Simulation summary

NiSc2 (111) (space group Fd-3m), outermost layer Ni, subsurface 3 Sc by r2SCAN -> work function 3.4 eV
Co2CaKCl8 (space group P-1) by r²SCAN+U+rVV10 -> magnetisation 0.26 T
Pd2SrSiP (space group I4mm) by r2SCAN -> elastic constant (C11) 177 GPa, elastic constant (C12) 57.3 GPa, elastic constant (C13) 88.1 GPa, elastic constant (C33) 175 GPa, elastic constant (C44) 63.1 GPa, elastic constant (C66) 36.2 GPa
AmCl5 (space group P-1) by r²SCAN+rVV10 -> electron effective mass 3.00 m_e
InAgSiS4 (space group I-4) by HSE06 -> calculated band gap 2.9 eV
Zr2InS (space group R3m) by r2SCAN -> field gradient Vzz (In) -21.5 ×10²¹ V/m², field gradient's asymmetry (In) 0.00, quadrupole coupling size (In) 402 MHz, highest NQR line (In) 66.9 MHz, field gradient Vzz (S) 0.05 ×10²¹ V/m², field gradient's asymmetry (S) 0.00
ZnH2C4O4 (space group C2/c), p-type carriers by HSE06 with spin–orbit coupling -> Seebeck coefficient at 900 K (doping 1e+18 per cm³) 825 μV/K, Seebeck coefficient at 900 K (doping 1e+19 per cm³) 626 μV/K, Seebeck coefficient at 900 K (doping 1e+20 per cm³) 428 μV/K, Seebeck coefficient at 900 K (doping 1e+21 per cm³) 232 μV/K
Ag3FeC6N6 (space group P-31m) by HSE06 -> largest spin moment on one atom 0.984 μB
C6H14Mn2N2O10P2 (space group P21/c) by r²SCAN+rVV10 -> hole mass (along a) 10 m_e
CuCo3Y4 (space group Pmm2) by r2SCAN -> states at the Fermi level per eV per atom of its element (Y 4d) 0.58, states at the Fermi level per eV per atom of its element (Co 3d) 0.39, states at the Fermi level per eV per atom of its element (Cu 3d) 0.088
YSbSe3 (space group P21/m), point defect Sb(Se), 2e site at (0.42, 0.25, 0.34), most favorable growth conditions for the defect by r²SCAN+rVV10 with HSE06 band edges -> formation energy with Fermi level in mid gap 1.08 eV
GeSi2As3 (space group C2/m), point defect V(Si), most favourable growth environment for this defect, position 4i, (x, y, z) = (0.26, 0, 0.71) by r²SCAN+rVV10 with HSE06 band edges (remark: further charges may be stable) -> formation energy with Fermi level in mid gap 1.84 eV
zinc-blende Si0.5Ge0.5, Sn(Ge)-P(Si), long-range-ordered alloy by r2SCAN (remark: P_Si–Sn_Ge(+1) can rearrange into a lower defect; P_Si(+1) can rearrange into a lower defect; Sn_Ge(0) can rearrange into a lower defect) -> binding energy (positive if they attract) (P_Si(+1) + Sn_Ge(0) → P_Si–Sn_Ge(+1)) 0.19 eV
SnGa2Ba3O8 (space group P-3m1) by r²SCAN with spin–orbit coupling -> valence spin splitting 0.00 meV, valence spin splitting coefficient α 0.00 eV Å, conduction spin splitting 0.00 meV, conduction spin splitting coefficient α 0.00 eV Å
film of cubic KBr(100) on tetragonal BaO2(110), fit 2 by r²SCAN+rVV10 -> work of separation 0.280 J/m², shortest distance across 2.83 Å, interface dipole 0.565 eV
AgFe(SO4)2 (space group C2/m) by r²SCAN+U -> magnetic moment 0.0 μB/atom
beryllium monoxide (space group Pm-3n), external pressure of 10 GPa by PET-OMat-S (machine-learned potential) (remark: without LO-TO splitting) -> highest zone-center phonon 1072 cm-1 [observed: BeO (bromellite, P63mc) at ambient pressure: highest zone-centre phonon = 1097 cm⁻¹ (Raman)]
PaMg2Tl3Se6 (space group C2/m) by r²SCAN+rVV10 -> energy above hull 0.0 meV/atom, cohesive energy 3.96 eV/atom, density 7.08 g/cm³, formation energy with spin-orbit coupling -1.113 eV/atom
Pt8Mn2P (space group P4/mmm) by r²SCAN with spin–orbit coupling -> magnetic anisotropy constant -0.71 MJ/m³, magnetic anisotropy energy -0.37 meV per magnetic atom, spin magnetisation 0.67 T
Rb2IF7 (space group C2/c) by r2SCAN -> energy above hull 5 meV/atom, cohesive energy 3.13 eV/atom, density 4.21 g/cm³, formation energy with spin-orbit coupling -2.235 eV/atom
MgYSiO4F (space group C2/c) by a hybrid's calculation of manganese's light (HSE06 ΔSCF on r²SCAN+U's structure, scaled to measurement) -> energy of Mn²⁺'s emission 1.76 eV
C36H34O4 (space group P-1) by r²SCAN+rVV10 -> energy above hull 165 meV/atom, cohesive energy 5.10 eV/atom, density 1.37 g/cm³
Sc7La8CaO24 (201) (space group P-1) by PBEsol -> surface ionization energy 5.4 eV
Bi3Y4 (space group I-43d) by r²SCAN+rVV10 -> nearest neighbours (Y–Bi) 3.15 Å